Computed values

compound & space group & system & experiment & theory & remark & result \\
\hline
CY$_5$ & R$\bar{3}$m & - & - & r2SCAN & - & distance between the nearest yttrium and carbon atoms 2.48 Å; shortest Y–Y distance 3.40 Å \\
PdRa$_4$ & P2/m & - & - & r²SCAN+rVV10 & - & plasma energy 1.81 eV; rms band velocity at the Fermi level 3.58 ×10⁵ m/s; product of resistivity and mean free path 58.2 ×10⁻¹⁶ Ω m²; smallest intraband plasma frequency 1.76 eV; maximum plasma frequency 1.84 eV; electrical resistivity times electron mean free path (ρ·λ) for transport along the best axis 51.6 ×10⁻¹⁶ Ω m² \\
IrSnZr & P$\bar{6}$2c & Cd replacing Sn, substitution level 1/12 & - & PBEsol & - & electronic DOS in a window of about ±0.4 eV centered on the Fermi energy 0.414 states/eV per atom \\
CuAgAsP3 & P21/c & temperature: 600, bands: hse06, carriers: electrons, doping: 19 & - & strained cells' stresses (r²SCAN+rVV10) & - & longitudinal modulus M passed to AMSET 142 GPa \\
BaVO2(AsO4) & P21/c & holes & - & r²SCAN + SOC & - & largest ratio of power factor to scattering time at 300 K 10 ×10¹⁰ W/(m K² s) \\
rhombohedral nickel carbide & - & - & - & r2SCAN & - & dν/dP of the highest-wavenumber mode 3.5 cm-1/GPa; −d ln ω$_{max}$/d ln V 1.09; minimum phonon Gruneisen parameter with a low-frequency cutoff of 50 cm-1 -0.6; bulk modulus (K) 216 GPa \\
Ag$_2$CdSe$_4$Si & I$\bar{4}$2m & F replacing Se & - & HSE06 & - & E$_c$ − ε(+/0) 0.02 eV \\
Ir (iridium) & C2/m & - & Ir (Fm-3m): volume = 14.15 Å³/atom (diffraction) & r2SCAN & - & average volume per atom 15 Å^3/atom \\
Cl$_6$RbV & C2/c & (20$\bar{3}$) facet & - & r²SCAN+rVV10 & perhaps lowered by a distortion & surface energy γ 0.2 J/m2 \\
GeSnSr & P3m1 & - & - & r2SCAN & - & CIE 1976 lightness 76; CIELAB red-green coordinate a* -2; colour coordinate b* 0.00; chroma in the CIE L*a*b* colour space 2 \\
FeLa$_2$O$_4$ & I4/mmm & - & - & r2SCAN & - & total magnetic moment per atom 0.0 Bohr magnetons per atom \\
AlNi$_9$Sc$_2$ & P4/mmm & - & - & r2SCAN & - & absorptive part of the interband relative permittivity at 0.5 eV 47; absorptive part of the interband relative permittivity at 0.75 eV 40; absorptive part of the interband relative permittivity at 1 eV 36; absorptive part of the interband relative permittivity at 1.25 eV 35; absorptive part of the interband relative permittivity at 1.5 eV 37; absorptive part of the interband relative permittivity at 2 eV 31 \\
cubic Laves phase LaRu$_2$ & - & - & volume = 19.10 Å³/atom (diffraction) & HSE06 & - & average volume per atom 19 Å^3/atom \\
CsCuS & Cmcm & - & - & MACE-MPA-0 (machine-learned potential) & - & frequency of the lowest Γ-point optical mode (negative values denote imaginary frequencies) 48.50 cm^-1 \\
SrSnS2 & Cm & - & - & r²SCAN + SOC & The undoped crystal's own electrons and holes change the coefficient by 10 μV/K or more up to 10¹⁸ per cm³ at 900 K, and the second set's often at heavier doping and lower temperature too. Those values hang on the gap, and on giving electrons and holes the same relaxation time. r2SCAN usually makes a gap too narrow. HSE06 gives these bands a gap of 0.82 eV & thermoelectric power of the undoped crystal at 600 K -6 μV/K; thermoelectric power of the undoped crystal at 900 K -17 μV/K \\
O$_{24}$P$_6$SbTa$_3$ & R3 & electrons & - & HSE06 + SOC & The electrons are so heavy that they may hop rather than move in bands, which the calculation assumes & S (900 K, doping 1e+18 cm⁻³) -774 μV/K; S (900 K, doping 1e+19 cm⁻³) -575 μV/K; S (900 K, doping 1e+20 cm⁻³) -376 μV/K; S (900 K, doping 1e+21 cm⁻³) -173 μV/K \\